Simulation summary

crystal & space group & system & method & remark & result & experimental value \\
\hline
Sr₂CrTiO₆ & C2/m, no. 12 & - & r²SCAN+U & - & log moment slope with log volume 0.55; hydrostatic bulk modulus 188 GPa & - \\
Ba₂Co₂As₂N & P1̄, no. 2 & - & r²SCAN & - & plasma frequency 1.50 eV; rms Fermi velocity 2.33 ×10⁵ m/s; resistivity times mean free path 55.3 ×10⁻¹⁶ Ω m²; lowest plasma frequency 1.12 eV; highest plasma frequency 1.86 eV; resistivity times mean free path along best axis 40.2 ×10⁻¹⁶ Ω m² & - \\
Mg₂Cu₂Si₃ & C2/m, no. 12 & - & r²SCAN & - & energy of formation 0.01 eV per atom & - \\
Rb₂TiP₂ & Ibam, no. 72 & evaluated at temperature T = 300 K & r²SCAN+rVV10 & - & frequency below which heat is carried in 100 nm grains (50%) 83 cm-1; frequency below which heat is carried in 100 nm grains (90%) 356 cm-1 & - \\
LaF3 & P63/mmc & - & r²SCAN+SOC & - & r2SCAN gap with the coupling 6.67 eV & LaF3 (P-3c1): band gap 11.2 eV (at an unstated temperature) \\
YFeGe & I4/mmm, no. 139 & - & r²SCAN & - & nearest neighbours (Fe–Ge) 2.56 Å; nearest neighbours (Y–Ge) 2.91 Å & - \\
InAs (110) (F4̄3m) with a NdTe (100) (Fm3̄m) overlayer & - & - & r²SCAN+rVV10 & this method failed a lab check: work of separation & work of separation 0.86 J/m² & - \\
HoRh₃Si₂ & P6/mmm, no. 191 & - & r²SCAN & - & electrons per atom (filled shells, Ho 5d) 2.0; band centre from the Fermi level (filled shells, Ho 5d) -2.91 eV; electrons per atom (filled shells, Rh 4d) 8.4; band centre from the Fermi level (filled shells, Rh 4d) -3.24 eV; electrons per atom (filled shells, Si 3p) 2.7; band centre from the Fermi level (filled shells, Si 3p) -4.42 eV & - \\
La₂MgAu₃Ga₄ & P4̄m2, no. 115 & - & r²SCAN & - & mean Bader charge (La) 1.59 e; mean Bader charge (Mg) 1.49 e; mean Bader charge (Au) -1.37 e; mean Bader charge (Ga) -0.14 e & - \\
Cu2InAlSSe3 & P1 & - & TASK & - & median energy of the optical transitions 6.035 eV & - \\
La2Tc2Br & P63/mmc & - & r²SCAN+rVV10 & - & states at the Fermi level per eV per atom of its element (La 5d) 0.55; states at the Fermi level per eV per atom of its element (La 4f) 0.045; states at the Fermi level per eV per atom of its element (Tc 4d) 0.34; states at the Fermi level per eV per atom of its element (Br 4p) 0.018 & - \\
LiPtH₂F₈ & P1̄, no. 2 & - & r²SCAN+rVV10 & - & electron density of states mass 10 m_e; effective density of conduction states at 300 K 8.2e+20 per cm³; distance to the next conduction band of its spin 2.83 eV; distance to the conduction bottom of the other spin 2.62 eV; hole mass 24 m_e; hole density of states mass 20 m_e & - \\
VCrAs₂ & Pmc2₁, no. 26 & - & r²SCAN & - & elastic Debye temperature 495.7 K & - \\
CsRbCdH4 & Cmcm & - & r²SCAN & - & electrons per atom (filled shells, H 1s) 1.6; band centre from the valence band top (filled shells, H 1s) -1.07 eV & - \\
Ta₃Ru₅B₂ & P4/mbm, no. 127 & - & r²SCAN & - & states at the Fermi level per eV per atom of its element (Ta 5d) 0.26; states at the Fermi level per eV per atom of its element (Ru 4d) 0.080; states at the Fermi level per eV per atom of its element (B 2p) 0.008 & - \\
SrGa₄O₇ (100) (C2/c) with a Si₂N₂O (100) (Cmc2₁) overlayer & - & - & r²SCAN+rVV10 & - & shortest distance across 1.65 Å & - \\